Compound & Space group & System & measured & Theory & Remark & Result \\
\hline
Ba$_{3}$Pd$_{2}$Zn$_{3}$ & Cmcm, #63 & - & - & r²SCAN & - & R at λ = 450 nm 51 %; R at λ = 550 nm 55 %; R at λ = 633 nm 58 %; R at λ = 650 nm 59 % \\
Cs3GaS3 & C2/m & - & - & r²SCAN+rVV10 shifted to the HSE06 gap & - & refractive index (589 nm, 32° from c) 1.97; b-axis refractive index at 589 nm 2.02; n (λ = 589 nm, E at 48° to a) 2.06 \\
Mg$_{11}$V$_{5}$O$_{16}$ & Pm, #6 & - & - & r²SCAN+U & - & formation energy -2.76 eV/atom \\
Li2Sr3 & P42/mnm & (001) surface, ending in half a plane of Sr over Li & - & r²SCAN & - & surface energy 0.48 J/m^2 \\
Sc$_{3}$Hf$_{2}$AlRh$_{6}$ & Immm, #71 & - & - & r²SCAN & - & electronic density of states near the Fermi level (within about 0.4 eV) 0.552 states/eV per atom; highest phonon frequency at q = 0 for the cell used in the calculation 287.1 cm-1 \\
CuGaGeS$_{4}$ & I$\bar{4}$, #82 & - & - & r²SCAN & - & Fröhlich α (holes) 0.874; hole polaron stabilization energy 34 meV; effective longitudinal optical phonon frequency 38 meV \\
CuP2O6 & C2/c & - & - & r²SCAN & - & volume 14.4 Å3/atom \\
Sn$_{5}$SeS$_{4}$ & Ama2, #40 & - & SnS0.8Se0.2 (alloy, orthorhombic, Pnma): smallest direct gap = 1.2 eV (film, UV-Vis transmission) & HSE06 & - & calculated E$_{g}$^dir 1.28 eV \\
Hf$_{2}$WTiO$_{8}$ & Pm, #6 & Cl substitutional on O (Cl$_\text{O}$) (site 6 of 8), 1 out of 16 & - & r²SCAN & doubtful & substitutional energy 3.48 eV \\
Nb$_{3}$WMo$_{6}$ & P2$_{1}$/m, #11 & (010) facet, film 9.0 angstroms in thickness & - & r²SCAN & - & electronic density of states near the Fermi level (within about 0.2 eV) 0.736 states/eV per atom \\
beta-Si3N4 & P63/m & Al on Si's site next to Hf on Si's site & - & PBE0 & some electrons of Al_Si–Hf_Si(-2) may be the host's own & binding energy for (Al$_\text{Si}$-Hf$_\text{Si}$)$^{-2}$ from Al$_\text{Si}^{-1}$ + Hf$_\text{Si}^{-1}$ (isolated defects minus complex) -0.53 eV \\
Ba$_{5}$P$_{2}$OS & Cmc2$_{1}$, #36 & - & - & r²SCAN+rVV10 & - & average Bader volume of Ba 28.6 Å³; average Bader volume of P 42.6 Å³; average Bader volume of O 18.6 Å³; average Bader volume of S 34.1 Å³ \\
C$_{20}$H$_{8}$F$_{12}$N$_{2}$O$_{8}$Ru$_{2}$ & P$\bar{1}$, #2 & - & - & r²SCAN+rVV10 & - & electron mass 2° off the [011] direction 1.4 m_0; m$_{e}$* (2° from a*) 13 m_0 \\
MnSiAl & P4$_{2}$/mmc, #131 & - & - & HSE12s & doubtful & wavenumber of the lowest-lying optical phonon at the Brillouin zone centre (negative if imaginary) -132.6 cm-1 \\
LiTmO$_{2}$ & Pnma, #62 & - & - & HSE06 & 4f levels left out & calculated E$_{g}$^dir 6.48 eV \\
CsCeMnTe$_{3}$ & Cmcm, #63 & - & - & r²SCAN+rVV10 & - & calculated bandgap energy 0.97 eV \\
LaAu$_{3}$O$_{6}$ & C2/c, #15 & - & - & r²SCAN & - & shear modulus G 34 GPa; modulus of elasticity in tension 89 GPa \\
Li$_{2}$AcRhH$_{8}$ & P$\bar{3}$m1, #164 & - & - & r²SCAN & - & formation energy relative to the convex hull 0.0 meV/atom; cohesive energy E$_{c}$ 3.11 eV/atom; mass density 4.91 g cm⁻³; formation energy with SOC -0.539 eV/atom \\
Sb$_{2}$S$_{3}$ & P$\bar{1}$, #2 & P substitutional on S (P$_\text{S}$), Wyckoff position 2i (0.28, 0.43, 0.61), at the chemical potential limit that most favours the defect & - & r²SCAN+rVV10 with HSE06 band edges & - & formation energy at the VBM for charge state +1 0.28 eV; formation energy at the VBM for charge state 0 1.49 eV; formation energy at the VBM for charge state -1 2.46 eV \\
Ce$_{3}$CBi & Pm$\bar{3}$m, #221 & - & - & r²SCAN & - & net spin moment 0.64 μB/atom \\
hexagonal AlAgPtY$_3$Mg$_3$ & No. 174 & - & - & r²SCAN-L & - & volume 22.6 Å3/atom \\
Li3TaO4 & P2/c & - & - & r²SCAN & - & highest polar LO phonon frequency 830 cm-1 \\
NaInTe & Pnma & - & - & r²SCAN & - & B$_{0}$ 19 GPa \\
Cd$_{2}$ZnTe$_{2}$Se & Cmc2$_{1}$, #36 & electrons as charge carriers & - & HSE06 with spin–orbit coupling & - & thermoelectric power at 900 K and a carrier density of 1e+18 cm⁻³ -361 uV/K; thermoelectric power at 900 K and a carrier density of 1e+19 cm⁻³ -178 uV/K \\